In the gas phase, manganese has a first ionisation energy of 7.43 eV as a free atom. The first ionisation energy of the platinum atom is 8.96 eV.